Calculated properties

Formula, Symmetry, Case, Functional, Result, measured
BaBi2CuS4, Cmcm, -, r2SCAN+rVV10, E_above_hull 109 meV atom⁻¹; cohesive energy (E_coh) 3.81 eV/atom; N(E_F) 0.15 per eV per atom; bare electronic specific heat coefficient γ 2.88 mJ/(mol K²); D_calc 6.38 g/cm3; formation enthalpy with spin-orbit coupling -0.804 eV/atom, -
BSF7, "P213, No. 198", -, "a learned potential, harmonic, at constant volume, without any electrons' part, on a structure that the potential relaxed and DFT didn't", MLIP harmonic C_V(298 K) 153.9 J/(mol K), -
intermetallic Sc4RuZn, "P4/mmm, No. 123", -, PBEsol+DMFT, Sommerfeld coefficient γ 7.776 mJ/(mol K²), -
intermetallic Ni4Pd5Ag, "P4/mmm, No. 123", -, r2SCAN meta-GGA, E_above_hull 48 meV atom⁻¹; cohesive energy (E_coh) 4.18 eV/atom; N(E_F) 1.09 per eV per atom; bare electronic specific heat coefficient γ 25.7 mJ/(mol K²); D_calc 10.73 g/cm3, -
intermetallic Y2CuGa5, "I4mm, No. 107", -, r2SCAN meta-GGA, E_above_hull 144 meV atom⁻¹; cohesive energy (E_coh) 3.78 eV/atom; N(E_F) 0.23 per eV per atom; bare electronic specific heat coefficient γ 4.32 mJ/(mol K²); D_calc 6.42 g/cm3, -
intermetallic ScGa3, "P63/mmc, No. 194", -, r2SCAN meta-GGA, E_above_hull 48 meV atom⁻¹; cohesive energy (E_coh) 3.60 eV/atom; N(E_F) 0.31 per eV per atom; bare electronic specific heat coefficient γ 2.88 mJ/(mol K²); D_calc 6.16 g/cm3, "ScGa3 (Pm-3m): Sommerfeld coefficient 7.04 mJ/(mol K²) (below 8 K, from the heat capacity, on a single crystal)"
titanium nickel silicide (Ti3Ni2Si3), "Cmcm, No. 63", -, r2SCAN meta-GGA, E_above_hull 34 meV atom⁻¹; cohesive energy (E_coh) 5.48 eV/atom; N(E_F) 0.54 per eV per atom; bare electronic specific heat coefficient γ 10.08 mJ/(mol K²); D_calc 5.29 g/cm3, -
Zn2FeP2O8, "P-1, No. 2", -, r2SCAN+U, vibrational entropy at 50 K 18 J/(mol K); vibrational entropy at 100 K 65 J/(mol K); vibrational entropy at 200 K 160 J/(mol K); vibrational entropy at 298 K 239 J/(mol K); vibrational entropy at 600 K 417 J/(mol K); vibrational entropy at 1000 K 569 J/(mol K), -
intermetallic Ce3Ru4Sn13, "Pm-3n, No. 223", -, r2SCAN meta-GGA, E_above_hull 0.0 meV atom⁻¹; cohesive energy (E_coh) 4.40 eV/atom; N(E_F) 0.48 per eV per atom; bare electronic specific heat coefficient γ 22.6 mJ/(mol K²); D_calc 8.43 g/cm3; formation enthalpy with spin-orbit coupling -0.426 eV/atom, -
yttrium orthophosphate (YPO4), "P21/c, No. 14", -, r2SCAN meta-GGA, vibrational entropy at 50 K 4.8 J/(mol K); vibrational entropy at 100 K 22.2 J/(mol K); vibrational entropy at 200 K 62.4 J/(mol K); vibrational entropy at 298 K 97.8 J/(mol K); vibrational entropy at 600 K 178.2 J/(mol K); vibrational entropy at 1000 K 247.8 J/(mol K), "YPO4 (I41/amd): standard entropy 93.84 J/(mol K) (298.15 K, experimental value quoted from Gavrichev et al. 2010)"
antipovite (Cu5O10P2), -, -, r2SCAN meta-GGA, vibrational entropy at 50 K 29 J/(mol K); vibrational entropy at 100 K 92 J/(mol K); vibrational entropy at 200 K 218 J/(mol K); vibrational entropy at 298 K 325 J/(mol K); vibrational entropy at 600 K 564 J/(mol K); vibrational entropy at 1000 K 765 J/(mol K), -
lanthanum hafnium germanide (LaHfGe), "I4/mmm, No. 139", -, r2SCAN meta-GGA, E_above_hull 64 meV atom⁻¹; cohesive energy (E_coh) 5.41 eV/atom; N(E_F) 0.52 per eV per atom; bare electronic specific heat coefficient γ 3.66 mJ/(mol K²); D_calc 8.43 g/cm3; formation enthalpy with spin-orbit coupling -0.684 eV/atom, -
yttrium palladium arsenide (YPdAs), "Pnma, No. 62", -, r2SCAN meta-GGA, vibrational entropy at 50 K 13.2 J/(mol K); vibrational entropy at 100 K 41.7 J/(mol K); vibrational entropy at 200 K 84.9 J/(mol K); vibrational entropy at 298 K 112.8 J/(mol K); vibrational entropy at 600 K 164.1 J/(mol K); vibrational entropy at 1000 K 201.9 J/(mol K), -
intermetallic Rh2NiAl4, "R-3m, No. 166", "(0001) facet, 13.3 Å thick film", PBEsol+DMFT, Sommerfeld coefficient γ 5.418 mJ/(mol K²), -
magnesium metastannate (MgSnO3), "R3c, No. 161", -, r2SCAN meta-GGA, vibrational entropy at 50 K 2.5 J/(mol K); vibrational entropy at 100 K 14.0 J/(mol K); vibrational entropy at 200 K 47.5 J/(mol K); vibrational entropy at 298 K 80.5 J/(mol K); vibrational entropy at 600 K 154.0 J/(mol K); vibrational entropy at 1000 K 214.5 J/(mol K), -
In5Cu2Ni2Co6Ti5, "I-4m2, No. 119", "double counting: fixed, bands: r2scan, kelvin: 600", r2SCAN+DMFT at 600 K with a fixed double counting, "minimum of the magnetic-ion character at the VBM and at the CBM (DMFT, 0 if gapless or if the gap is set by a wide band) 0.00 %; electronic heat capacity coefficient by DMFT 70 mJ/(mol K²)", -
calcium nickel oxide (CaNiO3), "Cmcm, No. 63", -, "r2SCAN, harmonic", "upper bound over lower bound of the lowest forbidden phonon frequency range (DFT-r2SCAN, 1 if there is none) 1; phonon zero-point energy computed with the r2SCAN functional 73.1 meV atom⁻¹; phonon entropy at 298 K calculated with r2SCAN 74.5 J/(mol K); r2SCAN harmonic volumetric specific heat at 298 K 3.07 MJ/(m³·K)", -
delta-yttrium sesquisulfide (Y2S3), -, -, r2SCAN meta-GGA, constant-volume heat capacity at 50 K 27.0 J/(mol K); constant-volume heat capacity at 100 K 68.5 J/(mol K); constant-volume heat capacity at 200 K 104.0 J/(mol K); constant-volume heat capacity at 298 K 114.5 J/(mol K); constant-volume heat capacity at 600 K 122.0 J/(mol K); constant-volume heat capacity at 1000 K 124.0 J/(mol K), -
tristrontium silicate (Sr3SiO5), "P4/ncc, No. 130", -, r2SCAN meta-GGA, constant-volume heat capacity at 50 K 38.7 J/(mol K); constant-volume heat capacity at 100 K 92.7 J/(mol K); constant-volume heat capacity at 200 K 148.5 J/(mol K); constant-volume heat capacity at 298 K 175.5 J/(mol K); constant-volume heat capacity at 600 K 207.0 J/(mol K); constant-volume heat capacity at 1000 K 217.8 J/(mol K), -
LuNiO3, P21/c, -, r2SCAN+U, constant-volume heat capacity at 50 K 14.0 J/(mol K); constant-volume heat capacity at 100 K 37.0 J/(mol K); constant-volume heat capacity at 200 K 76.0 J/(mol K); constant-volume heat capacity at 298 K 97.0 J/(mol K); constant-volume heat capacity at 600 K 116.5 J/(mol K); constant-volume heat capacity at 1000 K 121.5 J/(mol K), -
intermetallic AgAu4, "C2/m, No. 12", -, r2SCAN meta-GGA, E_above_hull 9 meV atom⁻¹; cohesive energy (E_coh) 3.35 eV/atom; N(E_F) 0.25 per eV per atom; bare electronic specific heat coefficient γ 2.95 mJ/(mol K²); D_calc 17.02 g/cm3; formation enthalpy with spin-orbit coupling -0.038 eV/atom, -
radium strontium ruthenium oxide (Ra2SrRuO6), "Fm-3m, No. 225", -, r2SCAN meta-GGA, E_above_hull 0.0 meV atom⁻¹; cohesive energy (E_coh) 5.11 eV/atom; N(E_F) 0.56 per eV per atom; bare electronic specific heat coefficient γ 13.2 mJ/(mol K²); D_calc 7.62 g/cm3; formation enthalpy with spin-orbit coupling -2.302 eV/atom, -
intermetallic AgZn4Ga3, "C2/m, No. 12", -, r2SCAN meta-GGA, E_above_hull 98 meV atom⁻¹; cohesive energy (E_coh) 2.08 eV/atom; N(E_F) 0.26 per eV per atom; bare electronic specific heat coefficient γ 4.96 mJ/(mol K²); D_calc 7.47 g/cm3, -
barium strontium ruthenium oxide (Ba2SrRuO6), "I4/m, No. 87", -, r2SCAN meta-GGA, E_above_hull 2 meV atom⁻¹; cohesive energy (E_coh) 5.27 eV/atom; N(E_F) 0.53 per eV per atom; bare electronic specific heat coefficient γ 12.4 mJ/(mol K²); D_calc 5.99 g/cm3, -